ordered Zr0.2Ti0.8C [#166]
functional: r2SCAN meta-GGA
volume per atom: 10.7 Å³ per atom

ZrB12 (zirconium dodecaboride) [#225]
functional: r2SCAN meta-GGA
volume per atom: 7.8 Å³ per atom
experimental value: volume 7.82 Å³/atom (293 K, diffraction)

CsVO2 (cesium vanadium oxide) [#19]
functional: r2SCAN+U
volume per atom: 19.2 Å³ per atom

Ti2NbSi (titanium niobium silicide) [#86]
functional: r2SCAN meta-GGA
volume per atom: 16.4 Å³ per atom

Zr2Si (dizirconium silicide) [#140]
functional: r2SCAN meta-GGA
volume per atom: 19.4 Å³ per atom
experimental value: volume 19.29 Å³/atom (diffraction)

Cu3PSSe3 [#8]
functional: MN15
volume per atom: 19.9 Å³ per atom

MgNb2O6 [Amm2]
functional: r2SCAN meta-GGA
volume per atom: 17.0 Å³ per atom
experimental value: MgNb2O6 (Pbcn): volume 11.31 Å³/atom (diffraction)

Y8CoAgAu intermetallic [#8]
functional: MS-B86bl
volume per atom: 26.9 Å³ per atom

BeCd4SSe4 [Imm2]
functional: PET-OMAD-S (machine-learned potential)
volume per atom: 24.9 Å³ per atom

CaScZn10 [Pmmm]
functional: r2SCAN meta-GGA
volume per atom: 16.3 Å³ per atom

LuHfRhIr intermetallic [#216]
functional: DFT-LDA
volume per atom: 17.0 Å³ per atom

YBi(AsO4)2 [I-4m2]
functional: r2SCAN meta-GGA
volume per atom: 13.7 Å³ per atom

C14H17NO6S [#2]
functional: r2SCAN+rVV10
volume per atom: 9.3 Å³ per atom

Cu2Be2GeO5 [#72]
functional: r2SCAN meta-GGA
volume per atom: 10.8 Å³ per atom

CuCdAlTe3 (copper cadmium aluminum telluride) [#8]
functional: r2SCAN+rVV10
volume per atom: 29.4 Å³ per atom

Sr12Ga14O33 [I-4]
functional: HSE06 hybrid DFT
volume per atom: 17.0 Å³ per atom

Ag7Bi3 intermetallic [#12]
functional: DFT (PBEsol)
volume per atom: 20.4 Å³ per atom

GeSn11 [#157]
functional: GFN1-xTB (tight binding)
volume per atom: 33.2 Å³ per atom

Sb4Te2S [#166]
functional: r2SCAN+rVV10
volume per atom: 30.4 Å³ per atom

NbSeS [P3m1], 1 + 1 superlattice
functional: GFN1-xTB (tight binding)
volume per atom: 16.1 Å³ per atom

NiWO4 (nickel(II) tungstate) [#13], at 8 GPa
functional: r2SCAN meta-GGA
volume per atom: 10.2 Å³ per atom
experimental value: NiWO4 (P2/c) at ambient pressure: volume 10.65 Å³/atom (diffraction)

Fe7Ga3 intermetallic [#12]
functional: DFT (PBEsol)
volume per atom: 11.7 Å³ per atom

Cu4Au5 [I4/mmm]
functional: r2SCAN meta-GGA
volume per atom: 15.0 Å³ per atom

Sc5Ge2Se2 [#64]
functional: r2SCAN meta-GGA
volume per atom: 19.8 Å³ per atom